First-principles data

Task: estimate the HSE06 + SOC result for p-type carriers in double perovskite ReSr2LiO6 (I4/m).
Answer: Seebeck coefficient at 900 K (doping 1e+18 per cm³) 871 μV/K, Seebeck coefficient at 900 K (doping 1e+19 per cm³) 672 μV/K, Seebeck coefficient at 900 K (doping 1e+20 per cm³) 474 μV/K and Seebeck coefficient at 900 K (doping 1e+21 per cm³) 276 μV/K

Task: estimate the r²SCAN+D3(BJ)+SOC result for RhPtB2 (I-4m2) (at p = 3 GPa).
Answer: volume 13.0 Å³ per atom

Task: estimate the r²SCAN+rVV10 result for AgTlRbCl3 (P21/m).
Answer: hole mass (at 5° from c) 2.2 m_e, hole mass (along b) 4.6 m_e and hole mass (at 5° from the normal to the bc plane) 14 m_e

Task: estimate the DFT-r2SCAN result for AlHf4N2 (Cmcm).
Answer: field gradient Vzz (Al) 1.35 ×10²¹ V/m², field gradient's asymmetry (Al) 0.27, quadrupole coupling size (Al) 4.78 MHz, highest NQR line (Al) 1.41 MHz, field gradient Vzz (N) -1.30 ×10²¹ V/m² and field gradient's asymmetry (N) 0.78

Q: What does DFT-r2SCAN give for InCuTiMg (P4mm)?
A: The elastic constant (C11) is 142 GPa, the elastic constant (C12) is 45.2 GPa, the elastic constant (C13) is 62.8 GPa, the elastic constant (C33) is 111 GPa, the elastic constant (C44) is 56.6 GPa and the elastic constant (C66) is 48.2 GPa.

Task: estimate the r²SCAN+rVV10 result for NpLiRbSe3 (Cmcm).
Answer: nearest neighbours (Li–Se) 2.51 Å, nearest neighbours (Np–Se) 2.84 Å and nearest neighbours (Rb–Se) 3.44 Å

Task: estimate the DFT-r2SCAN result for V3Mo5 (P4/mmm).
Answer: shear modulus 91.8 GPa, Young's modulus 245 GPa, Poisson ratio 0.33, density 8.97 g/cm³, hydrostatic bulk modulus 247 GPa and universal anisotropy index 0.77

Task: estimate the DFT-r2SCAN result for SrIn3 (Cmcm).
Answer: width of hyperbolic range 0.00 eV and mean interband ε2 from 800 to 2500 nm 44

Task: estimate the HSEsol result for In2CoYb (Cmcm) (remark: doubtful).
Answer: density of states within about 0.2 eV of the Fermi level 0.554 states/eV per atom

Task: estimate the DFT (LDA) result for Al5InP2As4 (P3m1).
Answer: mean electron effective mass 0.34 electron masses

Q: What does r²SCAN+rVV10 give for VAg3Te4 (P-43m)?
A: The highest phonon frequency is 266 cm-1, the highest longitudinal phonon frequency at gamma is 259 cm-1, the mean phonon frequency is 124 cm-1, the Debye temperature of the mean phonon frequency is 237 K, the widest phonon gap is 89 cm-1 and the zero point energy is 23.0 meV/atom.

Q: What does DFT-r2SCAN give for Fe2CrAl (Fm-3m)?
A: The formation energy is 0.01 eV per atom.

Q: What does DFT-r2SCAN give for In3AgSr4 (P4/mmm)?
A: The unscreened plasma energy of free electrons is 4.72 eV, the least unscreened plasma energy over polarisations is 3.97 eV, the lowest plasmon is 9.96 eV, the plasmonic quality −ε1/ε2 at 633 nm is 0.85, the sunlight absorbed by an opaque piece is 34 % and the daylight through a 10 nm film is 43 %.

Q: What does r²SCAN + SOC give for electrons in LiTlHPO3 (C2)?
A: The Seebeck coefficient at 600 K (doping 1e+18 per cm³) is -753 μV/K, the Seebeck coefficient at 600 K (doping 1e+19 per cm³) is -555 μV/K, the Seebeck coefficient at 600 K (doping 1e+20 per cm³) is -357 μV/K and the Seebeck coefficient at 600 K (doping 1e+21 per cm³) is -164 μV/K.

Q: What does r²SCANh give for Hg4Au3AgSe4 (P-1)?
A: The calculated band gap is 0.92 eV.

Task: estimate the DFT-PBEsol result for Al3Ga2Se8 (C2/m).
Answer: lowest optical phonon at the zone centre (negative if imaginary) 63.07 cm⁻¹

Q: What does r²SCAN+rVV10 give for indium sulfide (P61)?
A: The mean Bader charge (In) is 1.36 e and the mean Bader charge (S) is -0.91 e.

Q: What does DFT-r2SCAN give for NpTl3Br2F6 (P-3m1)?
A: The effective density of valence states at 300 K is 8.4e+18 per cm³, the distance to the next valence band of its spin is 0.78 eV and the distance to the valence top of the other spin is 0.01 eV.

Task: estimate the r²SCAN with HSE06 band edges result for a selenium dopant on a sulfur site (Se_S) in IrBiS (P213) (Δμ at the growth limit of lowest defect ΔHf).
Answer: formation energy with Fermi level in mid gap 0.08 eV

Task: estimate the DFT-r2SCAN result for MgInZr8Ag2 (I4/mmm).
Answer: volume 22.0 Å³ per atom

Q: What does DFT-HSE06 give for SnPd (Cmcm)?
A: The volume is 18.8 Å³ per atom.
When SnPd (Pnma) is measured, the volume is 18.74 Å³/atom (diffraction).

Task: estimate the rVV10 result for Hf3TeS2H3Br3 (Cm) (remark: doubtful).
Answer: mean electron effective mass 0.66 electron masses

Q: What does SevenNet-l3i5 (machine-learned potential) give for Ag4AuZr (P6/mmm) (lattice fixed to that of ZrAuZn4) (remark: without LO-TO splitting)?
A: The highest zone-center phonon frequency is 295 cm⁻¹.

Task: estimate the DFT-r2SCAN result for Al0.39Sr0.26Hf0.23Sc0.12O1.48 glass (remark: a learned potential made the glass).
Answer: static dielectric constant 12.674